compound; symmetry; case; method; atomic volume [Å³ per atom]; experimental value
CrAu3; I4/mmm; -; r²SCAN; 16.9; -
tetragonal Mg5ZrPd4; P4/mmm, #123; -; r²SCAN; 17.1; -
tetragonal LuNi2Ge3; I4/mmm, #139; -; r²SCAN; 15.9; -
Ba2ScPaO6; Fm-3m; -; r²SCAN; 15.7; -
monoclinic Sc2S3; C2/m, #12; -; PET-OMat-S (machine-learned potential); 21.5; -
HgSbO2F; P21/m; -; rVV10; 16.6; -
GeSc2Te4; R3m; -; optB88-vdW; 30.0; -
rhombohedral LaIn3(BO3)4; R-3, #148; -; HSE; 11.3; -
hexagonal NiCu12Ga3; P6_3/mmc, #194; -; r²SCAN; 11.9; -
Sb4Al3P6As; R3m; -; GGA-PBEsol; 26.9; -
tetragonal AgZnNbO4; I-4, #82; -; GGA-PBEsol; 16.1; -
trigonal Zr2O; P-3m1, #164; -; vdW-DF-cx; 15.9; -
cubic Co2AlGe; Fm-3m, #225; -; r²SCAN; 11.5; -
face-centered cubic Ta; -; -; r²SCAN; 18.7; Ta (P-421m): volume 18.44 Å³/atom (295 K, diffraction)
cubic YbMgTl2; Fm-3m, #225; -; r²SCAN; 25.2; -
triclinic CuCoCl3I; P1, #1; -; GGA-PBEsol; 27.0; -
rhombohedral Lu2Al2GaN5; R-3m, #166; -; GGA-PBEsol; 10.5; -
monoclinic BaSnO2; P2_1/c, #14; -; r²SCAN; 19.8; -
Pb0.867Ru0.133Te; Fm-3m, #225; configurationally random alloy; r2SCAN+rVV10; 32.1; -
orthorhombic Ca2Ir4PtB4; Fmmm, #69; -; r²SCAN; 14.0; -
trigonal NaLiCd2Al2F12; P321, #150; -; r2SCAN+rVV10; 11.9; -
hexagonal CoAl3; P6_3/mmc, #194; -; r²SCAN; 13.8; -
tetragonal SrNi4Ga2; I4/mcm, #140; -; r²SCAN; 14.9; -
hexagonal La10Ga3Ge3; P-62m, #189; -; r²SCAN; 31.2; -
triclinic Li4Ni7O14; P-1, #2; -; r2SCAN+U; 9.2; -
Fe3Rh; Fm-3m; -; revTPSS; 12.2; -
Mg3Rh3Si8; F-43m; -; r²SCAN; 16.1; -
tetragonal CuHg2AlSe4; I-4, #82; -; r2SCAN+rVV10; 24.8; -
triclinic ZnCdSn2P3Sb; P1, #1; -; GGA-PBEsol; 25.6; -
trigonal Cd5Hg3S8; P3m1, #156; under biaxial strain of -3% in the (0001) plane; PET-MAD-S 1.6+D3(BJ) (machine-learned potential); 24.5; -
cubic Ca2PdAu; Fm-3m, #225; under biaxial strain of +0.5% in the (110) plane; PET-OMat-S (machine-learned potential); 23.5; -
cubic HfTcRuSb; F-43m, #216; -; r²SCAN; 16.5; -